crystal; symmetry; case; theory; result; experiment
GaCrSe3; Pnma, No. 62; -; r2SCAN meta-GGA; "magnetic transition temperature from mean-field theory (MFT) 208 K; Curie–Weiss temperature 184 K; bandwidth of the spin-wave dispersion 60 meV; min. magnon speed 1.6 km s⁻¹"; -
Na2PtS2; Cmc2_1, No. 36; holes; HSE06 with spin–orbit coupling; "Seebeck coefficient α for a doping density of 1e+18/cm³ at 300 K 705 μV/K; Seebeck coefficient α for a doping density of 1e+19/cm³ at 300 K 507 μV/K; Seebeck coefficient α for a doping density of 1e+20/cm³ at 300 K 311 μV/K; Seebeck coefficient α for a doping density of 1e+21/cm³ at 300 K 131 μV/K"; -
CuInGa4Te8; P-42m; at 600 K; r2SCAN+rVV10; "phonon frequency at 50% of cumulative κ_lat (grain size 100 nm) 36 1/cm; phonon frequency at 90% of cumulative κ_lat (grain size 100 nm) 69 1/cm"; -
TlGdTe2; R-3m; (10-17) surface, ending in half a plane of Tl over Te; r2SCAN+rVV10; μ_loc (topmost Gd atoms) 7.03 μ_B; -
Sc5BeAl4; P4/mmm, No. 123; -; r2SCAN meta-GGA; N(EF) 0.37 per eV per atom; -
SiF4; C2/c; -; r2SCAN+D3(BJ); CBM effective mass 0.62 mₑ; -
K2MnP2O7; P2_1/c, No. 14; -; HSE06 hybrid DFT; computed minimum direct energy gap 5.78 eV; -
Ca2Cu3Ge5; Ibam, No. 72; -; r2SCAN meta-GGA; "CIELAB lightness L* 78; a* coordinate in CIELAB color space 1; CIE 1976 b* coordinate -1; CIE 1976 a,b chroma 1"; -
Cs2MgH4; I4/mmm, No. 139; under uniaxial strain of +1.6% in the [100] direction; HSE06 hybrid DFT; "lattice constant c 14.92 Å; D_calc 3.498 g/cc; mean NN distance 2.315 Å; shortest Mg–neighbor distance in the first coordination shell 1.940 Å; largest Mg–ligand distance in the first coordination shell 2.185 Å; average transverse strain -0.401 %"; unstrained Cs2MgH4 (I4/mmm): a = 4.326, c = 14.76 Å (X-ray and neutron powder diffraction at ambient conditions)
Sc4Co2Ru; R-3m, No. 166; -; r2SCAN meta-GGA; "plasma frequency 2.41 eV; r.m.s. Fermi speed 2.19 ×10⁵ m/s; ρ0λ product 20.5 ×10⁻¹⁶ Ω m²; ωp,min 1.79 eV; Drude plasma energy (maximum over directions) 2.67 eV; resistivity–mean free path product along the best axis 16.9 ×10⁻¹⁶ Ω m²"; -
FeCo2Pt; P4/mmm; -; mBEEF; ΔEf -0.3 eV atom⁻¹; -
RbYSe2; P6_3/mmc, No. 194; -; r2SCAN+rVV10; computed bandgap 2.3 eV; -